DFT results

Hf2S(0001) on top of hexagonal CuAlO2(10-10)
functional: r²SCAN+rVV10
shortest nearest-neighbour distance across the interface: 2.10 Å
interface dipole Δ: 0.74 eV

Bi3Ga5O12 in Ia-3d, interstitial Bi, in the growth that favours it most
functional: r²SCAN with HSE06 band edges
remark: further charges may be stable
formation energy at the VBM for charge state +1: 4.34 eV
formation energy at the VBM for charge state 0: 7.69 eV
formation energy at the VBM for charge state -1: 10.84 eV

LaAu2Ga2 in I4/mmm
functional: r²SCAN
DOS at the Fermi level: 0.42 per eV per atom

amorphous TaO1.52N0.65/Si3Ge stack
functional: r²SCAN
remark: a learned potential made the glass; this method failed its lab check
insulator density: 7.720 g/cm3
optical dielectric constant of the insulator: 5.346

VRhPt2 in Amm2, No. 38
functional: r²SCAN
Bader partial charge averaged over V sites: 1.39 e
Bader partial charge averaged over Rh sites: -0.23 e
Bader partial charge averaged over Pt sites: -0.58 e

Rb3TlO3 in P21/c, electrons
functional: r²SCAN+SOC
maximum power factor divided by relaxation time at room temperature: 2.8 ×10¹⁰ W/(m K² s)
maximum power factor divided by relaxation time at 600 K: 7.6 ×10¹⁰ W/(m K² s)
maximum power factor divided by relaxation time at 900 K: 13 ×10¹⁰ W/(m K² s)

SrLaN2 in C2/m
functional: r²SCAN
degree of spin polarisation at the Fermi energy: -99 %

Rb2Cd(SeO3)2 in R-3m, self-trapped electron
functional: r²SCAN
energy gain of the trapped state over the delocalized state: 0.82 eV
level position below the CBM: 3.33 eV
lattice distortion energy: 2.51 eV

Pb4ZnTiNb2O12 in Pm
functional: r²SCAN
Zn-site Vzz: 10.6 ×10²¹ V/m²
EFG asymmetry parameter η at the Zn site: 0.37
magnitude of the Zn quadrupole coupling constant: 31.4 MHz
highest Zn NQR frequency: 9.18 MHz
Ti-site Vzz: -2.12 ×10²¹ V/m²
EFG asymmetry parameter η at the Ti site: 0.67

NiPtGe2 in Pmc2_1, No. 26
functional: r²SCAN
average atomic basin volume of nickel from Bader analysis: 11.9 Å³
average atomic basin volume of platinum from Bader analysis: 19.1 Å³
average atomic basin volume of germanium from Bader analysis: 14.2 Å³

rock-salt RbF in Fm-3m
functional: r²SCAN+D4
remark: without LO-TO splitting
highest optical phonon frequency at Γ: 160 cm^-1
measured: highest zone-centre phonon 156 cm⁻¹ (far-infrared reflection)

Ti4TaCo in Cmmm, No. 65
functional: r²SCAN+SOC
spin-only saturation magnetization μ₀M_s: 0.15 T